[DFT-PBEsol] tetragonal TiNi2Ga (P4/mmm, no. 123), +0.8% biaxial strain in the (001) plane: calculated VBM–CBM gap = 0.00 eV
[r²SCAN+rVV10] triclinic (H3S)(BF4) (P-1, no. 2): calculated VBM–CBM gap = 7.58 eV
[r²SCAN+U] rhombohedral Mn2Sn(PO4)3 (R-3c, no. 167): calculated VBM–CBM gap = 0.00 eV
[hybrid DFT (HSE06)] AlN, -2.4% biaxial strain in the (11-20) plane, other dimensions held: calculated VBM–CBM gap = 6.03 eV; vs experimental value: unstrained AlN (P63mc): band gap 6.1 eV (direct)
[HSE06+D3] rhombohedral PtOsP8F24 (R3m, no. 160): calculated VBM–CBM gap = 2.12 eV
[LDA (VWN)] Co2MoSi3 (P-4m2): calculated VBM–CBM gap = 0.00 eV
[DD-r²SCANH with spin-orbit coupling] CuAlTeS (I212121): calculated VBM–CBM gap = 1.89 eV
[DFT (r2SCAN)] orthorhombic La3YV4O16 (C222, no. 21): calculated VBM–CBM gap = 3.42 eV
[r²SCAN with spin-orbit coupling] ZnAl2O4 spinel (Fd-3m, no. 227), on the r2SCAN structure: calculated VBM–CBM gap = 4.77 eV
[hybrid DFT (HSE06)] rhombohedral Na3Bi3US8 (R-3m, no. 166): calculated VBM–CBM gap = 2.17 eV
[hybrid DFT (HSE06)] triclinic C10H8MnN14 (P-1, no. 2): calculated VBM–CBM gap = 2.84 eV
[revPBE0] 15R-ZnS (R3m, no. 160): calculated VBM–CBM gap = 4.24 eV; vs experimental value: ZnS (zincblende, F-43m): band gap 3.7 eV (300 K)
[hybrid DFT (HSE06)] monoclinic NaRbBi2Te4 (C2, no. 5): calculated VBM–CBM gap = 1.43 eV
[hybrid DFT (HSE06)] tetragonal BaMg2N2 (I4/mmm, no. 139): calculated VBM–CBM gap = 2.43 eV
[optB88-vdW] monoclinic TiPt2Se5Te (Cm, no. 8) (remark: doubtful: the gap is so narrow that the bands may be crossed or inverted): calculated VBM–CBM gap = 0.08 eV
[hybrid DFT (HSE06)] monoclinic MnTi4Se8 (C2/m, no. 12): calculated VBM–CBM gap = 0.00 eV
[DFT (r2SCAN)] monoclinic GeTcO4 (C2/m, no. 12): calculated VBM–CBM gap = 1.17 eV
[hybrid DFT (HSE06)] tetragonal ZrNiCuSi2 (I-4m2, no. 119), +2.4% uniaxial strain along [100], other dimensions held: calculated VBM–CBM gap = 0.00 eV
[hybrid DFT (HSE06)] orthorhombic CdHgZn2Te4 (Pmm2, no. 25), Pm order with 62% unlike pairs: calculated VBM–CBM gap = 1.29 eV
[hybrid DFT (HSE06)] rhombohedral Ag3BiSe3 (R3c, no. 161): calculated VBM–CBM gap = 1.05 eV
[HSE06+D3] monoclinic C14H18Ag2Cl4N2 (C2/m, no. 12), +3% biaxial strain in the (001) plane: calculated VBM–CBM gap = 1.68 eV
[HSE12s] ω-Ti, -0.5% uniaxial strain along [0001]: calculated VBM–CBM gap = 0.00 eV; vs experimental value: unstrained Ti (P63/mmc): band gap 0 eV (a metal, no gap)
[GW (G0W0@r²SCAN)] orthorhombic Mg3SeS2 (Immm, no. 71): calculated VBM–CBM gap = 4.22 eV
[hybrid DFT (HSE06)] LaNiGe2 (Pnma), (001) surface, 15.7 Å film: calculated VBM–CBM gap = 0.00 eV